Task: estimate the DFT-r2SCAN result for Ca2MgPd2Ga5 (P4/mbm).
Answer: average QTAIM atomic volume of Ca 13.2 Å³, average QTAIM atomic volume of Mg 7.4 Å³, average QTAIM atomic volume of Pd 21.0 Å³ and average QTAIM atomic volume of Ga 22.6 Å³

Q: What does DFT-r2SCAN give for tetragonal CaScAs (I4/mmm)?
A: The shear modulus is 40.9 GPa, the elastic modulus is 100 GPa, the Poisson coefficient is 0.22, the density is 3.72 g/cm³, the K is 59.8 GPa and the A^U is 0.09.

Task: estimate the HISS result for rhombohedral Ba$_2$PtCu (R3m).
Answer: density of electronic states g(E) within roughly 0.2 eV on either side of the Fermi level 0.701 states/eV per atom

Q: What does r²SCAN and r²SCAN+rVV10 give for orthorhombic Rb$_2$TeSe$_2$ (Cmc2$_1$)?
A: The largest component of the Pockels tensor is 54.9 pm/V, the maximum electro-optic figure of merit n³r is 1180 pm/V and the largest electro-optic n³r normalised to the permittivity along the field is 101 pm/V.

Task: estimate the r²SCAN+rVV10 result for monoclinic MnTiTe$_4$ (P2/m).
Answer: ΔE$_f$ -0.59 eV atom⁻¹

Q: What does DFT-r2SCAN give for rhombohedral BiZn$_2$SbO$_6$ (R3)?
A: The largest longitudinal piezoelectric stress constant is 2.16 C/m², the highest longitudinal piezoelectric charge constant d is 26.2 pC/N, the largest shear piezoelectric strain coefficient is 22.4 pC/N, the magnitude of d$_h$ is 18.8 pC/N, the longitudinal piezoelectric g constant maximised over direction is 50.2 mV m/N and the maximum thickness-mode electromechanical coupling coefficient k_t² is 8.7 %.

Q: What does DFT-r2SCAN give for tetragonal Lu$_2$MgPd$_2$ (P4/mbm)?
A: The net magnetization is 0.00 μB per atom.

Task: estimate the DFT-r2SCAN result for a (20-21) slab of hexagonal LaRh$_6$Sb$_4$ (P-6m2).
Answer: surface energy per unit area 1.14 J m⁻²

Q: What does DFT-HSE06 give for rhombohedral ordered AlP$_{0.5}$Sb$_{0.5}$ (R3m) (at 2 GPa)?
A: The theoretical bandgap energy is 1.04 eV.

Task: estimate the DFT-r2SCAN result for orthorhombic CuSO$_4$ (Pnma).
Answer: rms displacement of Cu along the a axis at 298 K 0.092 angstrom, √⟨u_b²⟩ of Cu at 298 K 0.088 angstrom, Cu c-axis RMS displacement at 298 K 0.104 angstrom, rms displacement of S along the a axis at 298 K 0.071 angstrom, √⟨u_b²⟩ of S at 298 K 0.079 angstrom and S c-axis RMS displacement at 298 K 0.078 angstrom

Q: What does DD-r²SCANH with spin-orbit coupling give for orthorhombic ZrSnS$_3$ (Pnma)?
A: The theoretical bandgap energy is 1.88 eV.
In experiments on it, the band gap is 1.16 eV (powder, optical measurement).

Task: estimate the DFT-r2SCAN result for monoclinic Mg$_3$PtSn (C2/m).
Answer: average QTAIM atomic volume of Mg 7.2 Å³, average QTAIM atomic volume of Pt 39.4 Å³ and average QTAIM atomic volume of Sn 42.7 Å³

Q: What does r²SCAN with HSE06 band edges give for YZn3 on Ge(110) (remark: this method failed its lab check)?
A: The φ$_{Bn}$ is 0.38 eV and the φ$_{Bp}$ is 0.27 eV.

Q: What does r²SCAN with HSE06 band edges give for a-HfSiO$_4$ with a crystalline Ir$_3$Pt metal gate (remark: a learned potential made the glass; doubtful)?
A: The φ$_{Bp}$ is 3.377 eV.

Task: estimate the DFT-r2SCAN result for Fe3Rh4Sn (P4/mmm).
Answer: density of states at the Fermi energy 0.35 per eV per atom

Q: What does r²SCAN+rVV10 give for cubic LiCaSb (F-43m)?
A: The shear modulus is 29 GPa and the elastic modulus is 69 GPa.